{"formula": "NiNbSe3", "sg": "C2/m", "xc": "LDA", "net spin moment [μB per atom]": 0.00}
{"formula": "rock-salt GeS", "sg": "Fm-3m", "xc": "r2SCAN", "mean atomic volume [Å^3/atom]": 19.6, "measured": "GeS (Pnma): volume = 20.54 Å³/atom (diffraction)"}
{"formula": "AuIn", "sg": "P4/mmm", "xc": "revPBE+D3(BJ)", "remark": "doubtful: it includes the strain energy of another functional's geometry", "enthalpy of formation [eV/atom]": -0.11, "measured": "AuIn (phase not stated): formation enthalpy = -10.8 kcal/mol (298.15 K)"}
{"formula": "Cs2Tl2Pb", "sg": "I4/m", "xc": "PBE", "enthalpy of formation [eV/atom]": -0.17}
{"formula": "BaCrRuH6", "sg": "C2/c", "xc": "r2SCAN", "enthalpy of formation [eV/atom]": -0.29}
{"formula": "CaPb3Se4", "sg": "Pm-3m", "xc": "PBE", "enthalpy of formation [eV/atom]": -0.92}
{"formula": "WMoS3Se", "sg": "Cm", "case": "sheet, 2 layers", "xc": "PET-MAD-S 1.6+D3(BJ) (machine-learned potential)", "cleavage energy [J/m^2]": 0.53}
{"formula": "ZrMoSb", "sg": "I4/mmm", "xc": "r2SCAN", "width of the photon-energy interval showing hyperbolic behaviour [eV]": 0.00, "chroma in the L*a*b* color space": 3, "CIE 1976 lightness (L*)": 75, "CIELAB a*": -2, "b* (yellowness/blueness)": -2, "minimum plasma frequency over polarization directions [eV]": 1.85}
{"formula": "NaAs", "sg": "P21/c", "xc": "r2SCAN", "theoretical density [g/cc]": 3.47, "E_compound − E_competing phases [meV per atom]": -27, "cohesive energy [eV/atom]": 2.49}
{"formula": "LiAuCr2O4", "sg": "P-3m1", "xc": "r2SCAN+U", "maximum local magnetic moment [Bohr magnetons]": 2.42, "magnetization [T]": 0.00, "min(E_non-FM) − E_FM [meV per magnetic atom]": -17}
{"formula": "ordered Sn0.5Ge0.5", "sg": "F-43m", "case": "+3% biaxial strain in the (001) plane, other dimensions held", "xc": "PET-OMAD-S (machine-learned potential)", "E(ε) − E(0) [meV per atom]": 16.21, "average in-plane stress (σ_xx + σ_yy)/2 (tensile > 0) [GPa]": 2.888}
{"formula": "CaIr2Si2", "sg": "I4/mmm", "xc": "r2SCAN", "mean atomic volume [Å^3/atom]": 16.7}
{"formula": "Nb2AlC MAX phase", "case": "+2.4% uniaxial strain along [0001]", "xc": "LDA", "electronic density of states near the Fermi level (within about 0.2 eV) [states/eV per atom]": 0.402}
{"formula": "Rb2LiAlF6", "sg": "P63mc", "xc": "BSE on r2SCAN", "linear dichroism in Li K-edge XAS [Mb]": 11.100, "BSE depth of the lowest-energy Li K-edge XAS peak below the CBM [eV]": 1.3}
{"formula": "rock salt hafnium mononitride", "sg": "Fm-3m", "case": "at 5 GPa", "xc": "r2SCAN", "electron-phonon coupling parameter": 0.915, "electronic mean free path ℓ at 300 K [nm]": 4.710}
{"formula": "ordered Ba0.25Sr0.75Cl2", "sg": "Pm-3m", "xc": "PET-OMAD-S (machine-learned potential)", "G_Hill [GPa]": 13.11, "Hill Young's modulus E_H [GPa]": 35.03, "ω_max(Γ) of the simulation cell [cm^-1]": 205.2, "alloy formation enthalpy from the Fm-3m parent compounds SrCl2 and BaCl2 [meV per atom]": 5.759, "Voigt-Reuss-Hill Poisson ratio ν_VRH": 0.336, "aggregate compressional wave velocity V_P [km s⁻¹]": 4.003}
{"formula": "(11-20)-oriented PdAu surface", "sg": "R-3m", "case": "7.1 Å film", "xc": "PBE", "electron work function [eV]": 4.89}
{"formula": "AgIn", "sg": "P3m1", "xc": "rSCAN", "calculated E_gap [eV]": 0.00}
{"formula": "Na20Sr6P3", "sg": "P-3", "xc": "PBEsol", "net spin moment [μB per atom]": 0.00}
{"formula": "Li10Ti2Si3O15", "sg": "Cmc21", "xc": "r2SCAN", "theoretical density [g/cc]": 2.64, "E_compound − E_competing phases [meV per atom]": 36, "cohesive energy [eV/atom]": 5.48}
{"formula": "3R-cuprous aluminate", "case": "at 16 GPa", "xc": "PBEsol", "static dielectric constant": 9.7, "measured": "CuAlO2 (R-3m) at ambient pressure: static permittivity = 9.3 (single crystal, in the basal plane, infrared reflectance and fringe fit)"}
{"formula": "ordered KI0.75Cl0.25", "sg": "Pm-3m", "xc": "PBE+D3(BJ)", "remark": "doubtful: it includes the strain energy of another functional's geometry", "enthalpy of formation [eV/atom]": -1.87}
{"formula": "YOsSi", "sg": "Pnma", "xc": "r2SCAN", "theoretical density [g/cc]": 9.51, "cohesive energy [eV/atom]": 6.37, "Fermi-level density of states [per eV per atom]": 0.83}
{"formula": "MgAl2Se4", "sg": "R-3m", "xc": "HSE06+D3", "calculated smallest direct gap [eV]": 2.26, "theoretical density [g/cc]": 4.08, "E_compound − E_competing phases [meV per atom]": 43}